First-principles data

According to r²SCAN, CuRu2O6 in P42/mnm has a per-axis rms displacement of Cu atoms from equilibrium at 298 K of 0.064 Å, a per-axis rms displacement of Ru atoms from equilibrium at 298 K of 0.054 Å and a per-axis rms displacement of O atoms from equilibrium at 298 K of 0.077 Å.
At the r2SCAN+rVV10 level, Ni2FeSe6 in C2/m shows a Vzz at the Ni nucleus of 1.11 ×10²¹ V/m², a Ni quadrupolar asymmetry parameter ηQ of 0.72, a Ni NQCC (absolute value) of 4.34 MHz, a maximum nickel nuclear quadrupole resonance (NQR) frequency of 2.35 MHz, a Vzz at the Fe nucleus of 7.22 ×10²¹ V/m² and a Fe quadrupolar asymmetry parameter ηQ of 0.87.
According to r²SCAN, the (0 0 1) surface plane of CuAl2AsSe2 in I-4m2 (a half-occupied layer of Cu termination above Se) has an outward relaxation of surface Cu atoms relative to the slab center of -1.22 Å.
At the HSE06 level, CsBC4N4 in I41/a shows a theoretical Eg^dir of 7.95 eV and a theoretical fundamental gap including spin–orbit effects of 7.92 eV.
At the optB88-vdW level, Bi12TiO20 in I23 shows an elastic constant C33 of 122 GPa, an elastic constant C44 of 24.7 GPa and an elastic constant C66 of 24.7 GPa. Experimentally, Bi12TiO20 (I23) has a C44 of 24 GPa (295 K).
At the r2SCAN+rVV10 level, CaP15 in P-1 (remark: metallic, and in good metals electrons carry most of the heat) shows a Pugh's ductility index (B/G) of 1.58, a longitudinal wave velocity of 4.84 km/s, a S-wave velocity VS of 2.84 km/s, a mean sound velocity vm of 3.15 km/s, a Debye temperature (ΘD) of 343 K and a lower limit of lattice thermal conductivity of 0.78 W m⁻¹ K⁻¹.
According to r²SCAN, NiRhAu2 in P4mm (remark: metallic, and in good metals electrons carry most of the heat) has a Pugh's ductility index (B/G) of 3.82, a longitudinal wave velocity of 3.96 km/s, a S-wave velocity VS of 1.75 km/s, a mean sound velocity vm of 1.97 km/s, a Debye temperature (ΘD) of 238 K and a lower limit of lattice thermal conductivity of 0.68 W m⁻¹ K⁻¹.
At the r2SCAN+rVV10 level, HgSnF6 in R-3 shows a total magnetic moment per atom of 0.00 μB/atom.
At the r²SCAN level, Ba2Hf7O16 in R-3 shows a lattice contribution to the thermal conductivity along a at 300 K (Boltzmann transport, r2SCAN functional) of 3.89 W m⁻¹ K⁻¹, a b-axis lattice thermal conductivity at 300 K from the Boltzmann transport equation with r2SCAN of 3.89 W m⁻¹ K⁻¹, a lattice thermal conductivity κL in the c direction at 300 K from the phonon BTE with the r2SCAN functional of 6.12 W m⁻¹ K⁻¹, a phonon mean-free-path at a normalised accumulated thermal conductivity of 0.5 at 300 K (Peierls–Boltzmann equation, r²SCAN) of 28.1 nm, an average lattice thermal conductivity κL at 300 K without isotope scattering (Boltzmann transport equation, r2SCAN) of 4.64 W m⁻¹ K⁻¹ and a four-phonon scattering fraction for heat-carrying modes at 300 K from the Boltzmann transport equation with r2SCAN of 8.0 %.
At the r²SCAN level, LaLuCN2O2 in P3m1 (remark: without LO-TO splitting) shows a maximum zone-center phonon frequency (no LO-TO splitting) of 2143 1/cm.
At the r²SCAN level, AlTa3O6 in P6322 shows an average volume per atom of 10.9 A^3/atom.
At the r2SCAN+rVV10 level, Ba2InTaO6 in Fm-3m shows an average volume per atom of 14.2 A^3/atom.